DFT results

[r²SCAN] nickel tin germanide Ni2SnGe (Pbcm): modulus of elasticity in shear = 47 GPa, Young's modulus of elasticity = 125 GPa
[PBEsol] nickel titanium oxide NiTiO3 (R32), R32 order with 75% unlike pairs: V/N = 9.8 Å³ per atom; vs experimental value: NiTiO3 (R-3): volume 10.11 Å³/atom (diffraction)
[r²SCAN] Zn12Sn intermetallic (I4/mmm): small-sphere absorption in water over the 400–700 nm range = 4.2 μm²/μm³, small-sphere absorption in water over the 700–1350 nm range = 1.1 μm²/μm³
[r²SCAN] β-SrUO4, at 300 K: upper cut-off frequency enclosing 50% of the integrated spectral thermal conductivity κ(ω) for 100 nm grains = 76 cm-1, upper cut-off frequency enclosing 90% of the integrated spectral thermal conductivity κ(ω) for 100 nm grains = 492 cm-1
[r²SCAN] CaZn2O3 (Cmc21), (110) surface: γ_surf = 1.01 J m⁻²
[HSE12] SrHN (Pnma), (010) surface, 7.8 Å film: surface EA = 1.28 eV
[r2SCAN+SOC] FeCo14Ga intermetallic (Cmmm): spin magnetization μ₀M = 1.89 T
[HSE06] yttrium scandium aluminum nitride YSc3Al2N6 (P2/m): density = 4.566 g/cc, avg. NN distance rNN = 2.192 Å, unit cell dimension a = 5.455 Å, unit cell dimension b = 3.141 Å, unit-cell edge length c = 7.679 Å, lattice parameter β (conventional cell) = 90.08 degrees
[optB88-vdW] thiospinel FeCr2S4: V/N = 17.3 Å³ per atom; vs experimental value: volume 17.85 Å³/atom (diffraction)
[r²SCAN] titanium iron iridium antimonide Ti2FeIrSb2 (R3m): ΔHf = -0.62 eV/atom
[r²SCAN] TiVAl (C2/m): worst-axis resistivity scaling figure of merit ρ0 × λ = 66.0 ×10⁻¹⁶ Ω m²
[r2SCAN+rVV10 with HSE06 band edges] beta-GaS, missing S atom, in the growth that favours it most (remark: further charges may be stable): formation energy with the Fermi level at midgap = 1.60 eV
[HSE06] NaSbF6 (Ia-3): calculated Eg^dir = 7.56 eV
[r²SCAN] ruthenium aluminum silicide Ru6Al5Si (Cmmm): elastic modulus c44 = 135 GPa, elastic modulus c55 = 134 GPa, elastic modulus c66 = 109 GPa
[r2SCAN+rVV10] Ag(100) (Fm-3m)/SiC2N4(100) (Pn-3m) (remark: this method failed a lab check: work of separation): interface separation energy = 1.01 J m⁻²
[r²SCAN] Sr3Ru4O12 (I4/mmm): modulus of elasticity in shear = 94.5 GPa, Young's modulus of elasticity = 240 GPa, Poisson's ratio (μ) = 0.27, density = 6.07 g/cc, inverse volume compressibility = 174 GPa, elastic anisotropy (universal index) = 0.23
[r²SCAN] Tb3Os intermetallic (Pnma): Re εr at 633 nm wavelength = 3.7, imaginary part of the relative permittivity at 633 nm = 21
[r²SCAN] Ta4Mo3Fe intermetallic (Pmmm): net spin moment = 0.00 μB/atom
[HSE06] Cd0.5Sr0.5CN2 (R-3m), random alloy: calculated Eg (with SOC) = 3.94 eV
[r2SCAN+rVV10 with HSE06 band edges] SnS(100) (Pnma)/Ba2Bi2O5(10-1) (P21/c) interface: valence band offset (film relative to the substrate) = 1.80 eV, conduction band offset (film relative to the substrate) = 0.295 eV
[r2SCAN+rVV10] Ag2In2SeS3 (C2): bulk modulus B0 = 58 GPa
[r2SCAN with HSE06 band edges] wollastonite (CaSiO3) (P-1), missing O atom, site 2i at 0.24 0.63 0.52, in the growth that favours it most: formation energy with the Fermi level at midgap = 1.30 eV
[r2SCAN+rVV10] zirconium tantalum telluride ZrTaTe4 (C2/m): elastic modulus c46 = -11.0 GPa
[r2SCAN+rVV10] C6H7BrO4 (P-1): ΔHf = -0.48 eV/atom
[HSE06] Ag2GeS3 (Cc), (010) surface, ending in S over GeS, from the bulk band edges: E_vac − E_VBM = 6.07 eV
[r2SCAN+rVV10] N2O4 (P21/c) (remark: without LO-TO splitting): maximum zone-center phonon frequency (no LO-TO splitting) = 1794 cm-1; vs experimental value: N2O4 (Im-3): highest zone-centre phonon 1724 cm⁻¹ (Raman)
[r2SCAN+rVV10] ScP2S6 (R3): elastic modulus c15 = 3.5 GPa
[r2SCAN+rVV10] rubidium sodium aluminum chloride RbNaAl2Cl8 (R-3): EFG Vzz (Rb) = -0.74 ×10²¹ V/m², EFG asymmetry parameter η at the Rb site = 0.00, Rb quadrupolar coupling constant CQ (absolute value) = 2.37 MHz, highest nuclear quadrupole resonance frequency of rubidium = 1.19 MHz, EFG Vzz (Na) = -0.083 ×10²¹ V/m², EFG asymmetry parameter η at the Na site = 0.00
[r2SCAN+rVV10] potassium thallium gallium chloride KTl2GaCl6 (P-3m1): V/N = 31.4 Å³ per atom
[r2SCAN with HSE06 band edges] 27R-SiC, B incorporated on the Si sublattice, site 3a at 0 0 0.44, in the growth that favours it most (remark: further charges may be stable): charge-state 0 formation energy (EF at the VB maximum) = 2.43 eV, charge-state -1 formation energy (EF at the VB maximum) = 2.97 eV
[r2SCAN, against HSE06's band edges] zircon-type TaBO4, N incorporated on the O sublattice: donor ionisation energy (EC − ED) = 4.01 eV, acceptor ionization energy ΔEA from the valence band edge = 2.21 eV, depth of the deepest nitrogen defect level = 2.21 eV
[HSE06+SOC] AlAs0.375Sb0.625/GaSb heterojunction, (001) orientation, at the in-plane lattice constant of InAs: conduction band offset (second layer relative to the first layer) = -0.156 eV, valence band offset (first layer relative to the second layer) = -0.591 eV, calculated band gap of the first layer = 1.36 eV, calculated band gap of the second layer = 0.610 eV